half-Heusler HfNiSn was studied in GGA-PBEsol, where its shear modulus (Hill average) equals 84.44 GPa, its Young's modulus (Hill average) equals 211.1 GPa, its elastic constant C11 equals 265.1 GPa, its elastic constant C12 equals 78.45 GPa, its elastic constant C44 equals 78.99 GPa and its Poisson's ratio (Hill average) equals 0.250. In experiments on it, the shear modulus is 65.9 GPa (half-Heusler, isotropic polycrystal, printed as c44, RUS), the Young's modulus is 161.1 GPa (half-Heusler, polycrystal, RUS) and the Poisson's ratio is 0.223 (half-Heusler, polycrystal, RUS).
Within PET-OMAD-S (machine-learned potential), Mg3Sb2 (P-3m1, trigonal) (at a pressure of 2 GPa) is found to have a shear modulus (Hill average) of 21.46 GPa, a Young's modulus (Hill average) of 56.30 GPa, an elastic constant C11 of 80.10 GPa, an elastic constant C12 of 42.60 GPa, an elastic constant C13 of 30.43 GPa and an elastic constant C33 of 81.93 GPa. In the lab, Mg3Sb2 (P-3m1) at ambient pressure shows a shear modulus of 15.7 GPa (resonant ultrasound spectroscopy) and a Young's modulus of 41 GPa (approximate value).